* Al0.867Ru0.133P (F-43m), random alloy: r2SCAN meta-GGA E_mix 98.8 meV per atom, mixing enthalpy interaction parameter 1.709 eV per shared site, crystallographic density D_x 2.78 g/cc, excess volume relative to Vegard's law 0.5 %
* ZnWO₄ (P2/c): vdW-DF-cx heat of formation -2.02 eV per atom; vs lab value: formation enthalpy -1231 kJ/mol (298 K, Kubaschewski's thermochemical tables)
* MnPdAu (Cm): r2SCAN meta-GGA (remark: metallic, and in good metals electrons carry most of the heat) Pugh's ductility index (B/G) 2.98, longitudinal sound velocity 4.04 km s⁻¹, transverse sound velocity 1.95 km s⁻¹, average elastic wave velocity v_m 2.19 km s⁻¹, Debye characteristic temperature 260 K, amorphous limit of the lattice thermal conductivity 0.70 W/(m·K)
* Sr₂FeOsO₆ (Fm-3m): r2SCAN+U valence-band separation E_v1 − E_v2 within the VBM spin channel 0.58 eV
* PdZn5 (P-62m): r2SCAN meta-GGA heat of formation -0.25 eV per atom
* Y₂PbTe (P4/mmm): r2SCAN+rVV10 magnetic moment 0.00 μB/atom
* Cu₂Au₄Zn₃ (C2/m): r2SCAN meta-GGA N(E_F) including spin-orbit coupling 0.26 per eV per atom
* BaMo2O4(PO4)2 (P21/c): r2SCAN meta-GGA formation energy relative to the convex hull 0.0 meV per atom, cohesive energy E_c 5.64 eV per atom, crystallographic density D_x 4.22 g/cc
* YAM (Y₄Al₂O₉), temp. 600 K: r2SCAN meta-GGA median MFP of heat-carrying phonons 21 nm, median v_g of heat-carrying phonons 3.6 km s⁻¹, κ-weighted median phonon relaxation time 5.2 ps
* a-(TiO₂)₀.₁₅₇(Bi₂O₃)₀.₀₄₇(SiO₂)₀.₀₅₂(TeO₂)₀.₇₄₃: r2SCAN+rVV10 (remark: a learned potential made the glass) dens. 5.573 g/cc, elastic modulus 55.723 GPa, average cation coordination number 4.450, mean bond distance 1.997 Å, per-atom formation energy -1.546 eV per atom
* LaSc₄O₆ (Cmcm), (013)-oriented surface: r2SCAN meta-GGA work function φ 3.14 eV
* Hf3Zr2P2 (C2/m): r2SCAN meta-GGA K_0 125 GPa
* U₄Os₇Si₆ (I4/mmm): r2SCAN meta-GGA (remark: the magnetic order is undecided) magnetic moment 0.47 μB/atom
* P63/mmc Ti2AlN(0001) on Ibam SiS2(100): r2SCAN+rVV10 minimum interfacial distance 2.28 Å, interface dipole -0.20 eV
* Ac2AlVO6 (C2/m): r2SCAN+U formation energy relative to the convex hull 2 meV per atom, crystallographic density D_x 8.65 g/cc, SOC-corrected formation energy -3.467 eV per atom
* BaPt₅Ge₂ (Immm): r2SCAN meta-GGA crystallographic density D_x 14.21 g/cc, decomposition energy (negative if stable) 29 meV per atom, cohesive energy E_c 5.40 eV per atom, DOS(E_F) 0.33 per eV per atom